Calculated properties

Formula; Symmetry; System; Theory; Remark; Result; measured
LiBO2; Pca21; -; r2SCAN meta-GGA; -; magnetization M 0.0 μ_B/atom; -
Na3GaGeO5; Pna2_1, orthorhombic; -; a learned potential, harmonic, on a structure that the potential relaxed and DFT didn't; -; "frequency of the softest zone-centre optic mode with a machine-learning interatomic potential (negative when imaginary) 50 1/cm; ω_max(Γ) (MLIP, no LO-TO splitting) 849 1/cm; phonon ω_min over cell-doubling q (ML potential, < 0 if imaginary) 29 1/cm; most negative phonon frequency (MLIP, 0 if no imaginary modes) 0 1/cm; highest phonon wavenumber calculated with a machine-learning force field 875 1/cm; average phonon frequency from a machine-learning interatomic potential 348 1/cm"; -
AlSbO4; P2/c; -; r2SCAN meta-GGA; -; electronic part of the relative permittivity at the r²SCAN level 3.71; -
half-Heusler TaCoSn; -; -; PET-OMat-S (machine-learned potential); -; "wavenumber of the lowest-lying optical phonon at the Brillouin zone centre (negative if imaginary) 173.3 1/cm; directionally averaged lattice thermal conductivity κ_L at 300 K 18.64 W/mK; isotropic average of the lattice thermal conductivity tensor at 300 K in the absence of isotopic disorder 18.94 W/mK"; thermal conductivity 5.7 W/(m K) (300 K, less the electrons' part)
Pd3IrTe4; P-3m1; -; r2SCAN meta-GGA; -; magnetization M 0.0 μ_B/atom; -
LiPd6ZnIn4; P-3m1, trigonal; -; r2SCAN, for the best-conducting or the mean polarisation; above a zero of ε1 at 2.67 eV that is too damped to count; lowest plasmon energy for the electric field along the most conductive direction or averaged over directions 11.79 eV; -
Ra5Ba; Cmmm, orthorhombic; -; r2SCAN meta-GGA; -; calculated electronic band gap 0.0 eV; -
LaB4C2; I4/mmm, tetragonal; -; r2SCAN meta-GGA; -; V/N 9 A^3/atom; -
K2TiF6; Fm-3m; -; r2SCAN meta-GGA; -; "crystal density 2.84 g/cm³; E_hull (compound itself excluded from the hull) 30 meV/atom; E_coh 4.80 eV/atom"; K2TiF6 (trigonal, P-3m1): density 3.012 g/cm³
PdPt3Ge4; Pm, monoclinic; -; PET-OMat-S (machine-learned potential); -; formation energy from the elements -0.5 eV/atom; -
NaLi3Cl4; Pm-3m; -; HSE06 hybrid DFT; -; calculated minimum direct energy gap 7.30 eV; -
Ca3Cd4; I4/mmm; -; DFT (PBE); -; formation energy from the elements -0.3 eV/atom; -
Pb2SnS2Se; I4/mmm; -; SCAN; -; formation energy from the elements -0.5 eV/atom; -
cubic lithium antimonide; -; +5.4% shear deformation between [001] and [110]; r2SCAN meta-GGA; doubtful; calculated minimum vertical band gap 2.641 eV; Li3Sb (Fm-3m): smallest direct gap 3.1 eV (film, optical)
PuB6; Pm-3m; -; r2SCAN meta-GGA; -; magnetization M 0.0 μ_B/atom; -
Li2ScNiAl2; Cmcm, orthorhombic; -; DFT (PBE); -; "crystal density 2.69 g/cm³; E_coh 3.48 eV/atom; total DOS at the Fermi energy 0.60 per eV per atom"; -
discandium carbide; P-3m1, trigonal; -; DFT (PBE); -; "crystal density 3.12 g/cm³; E_hull (compound itself excluded from the hull) 37 meV/atom; E_coh 5.80 eV/atom; total DOS at the Fermi energy 0.98 per eV per atom"; -
Ru2TiSb; I4/mmm; -; r2SCAN meta-GGA; -; "crystal density 10.05 g/cm³; E_coh 5.45 eV/atom; total DOS at the Fermi energy 0.40 per eV per atom"; -
copper; -; -; DFT (PBE); -; "Poisson's ratio ν_H in the Hill approximation 0.339; aggregate compressional wave velocity V_P 4.840 km s⁻¹; S-wave velocity of the polycrystalline material 2.389 km s⁻¹; Θ_D (elastic) 348.0 K"; Poisson's ratio 0.34 (polycrystal, 295 K), longitudinal speed of sound 5 km/s (298 K), transverse speed of sound 2325 m/s (293 K), Debye temperature 320 K (approximate, rounded value)
Cs2CaGeBr6; Fm-3m; -; r2SCAN meta-GGA; -; V/N 36 A^3/atom; -
LuNiSi3; Cmmm, orthorhombic; -; r2SCAN meta-GGA; -; "crystal density 6.76 g/cm³; E_hull (compound itself excluded from the hull) -21 meV/atom; E_coh 5.27 eV/atom; total DOS at the Fermi energy 0.23 per eV per atom"; -
Cr3AlB2; Pmm2; -; r2SCAN meta-GGA; -; V/N 10 A^3/atom; -
w-BN; P63mc; +3% shear strain between [1-100] and [0001]; DFT (PBEsol); -; "arithmetic mean of the Voigt and Reuss shear moduli 390.0 GPa; Hill-averaged Young's modulus 875.1 GPa; strain energy per atom 5.519 meV/atom; shear stress τ 10.01 GPa; Poisson's ratio ν_H in the Hill approximation 0.122"; "unstrained BN (cubic, F-43m): shear modulus 405 GPa (polycrystal, 298 K, binderless sintered, grain size 2-12 um), Poisson's ratio 0.15; unstrained BN (α, P63/mmc): Young's modulus 84.83 GPa (ceramic, 298 K, hot-pressed, parallel to pressing direction)"
2H beta-gallium selenide; -; freestanding sheet, 3-layer; PBE+D3(BJ); -; cleavage energy E_cl 0.3 J/m2; -
AgMn2Te4; Fd-3m, cubic; -; DFT (PBE); -; "crystal density 6.26 g/cm³; E_hull (compound itself excluded from the hull) 15 meV/atom; E_coh 3.02 eV/atom; total DOS at the Fermi energy 0.44 per eV per atom"; -
indium nitride; -; -; DFT (PBE); -; V/N 16 A^3/atom; volume 15.39 Å³/atom (diffraction)
Ti6VW3Si6; P312; -; optB88-vdW; -; formation energy from the elements -0.5 eV/atom; -
pyrite-type copper disulfide; -; -; DFT (PBEsol); -; "unit-cell parameter a 5.710 Å; crystal density 4.556 g/cm³; nearest-neighbor distance averaged over all atoms 2.154 Å"; a = 5.79 Å (pyrite), density 4.24 g/cm³ (pyrite type)
Cs2TiS3; Cmcm; -; r2SCAN+rVV10; -; formation energy from the elements -1.7 eV/atom; -
SmScSi; P4/nmm, tetragonal; -; DFT (PBE); -; compression modulus 71 GPa; -
ordered Zn0.75Cd0.25Cl2; R-3m, rhombohedral; -; DFT-LDA; -; calculated electronic band gap 4.0 eV; -
CsBiHf2O6; Pmc2_1, orthorhombic; -; r2SCAN meta-GGA; -; "crystal density 8.87 g/cm³; E_coh 6.10 eV/atom"; -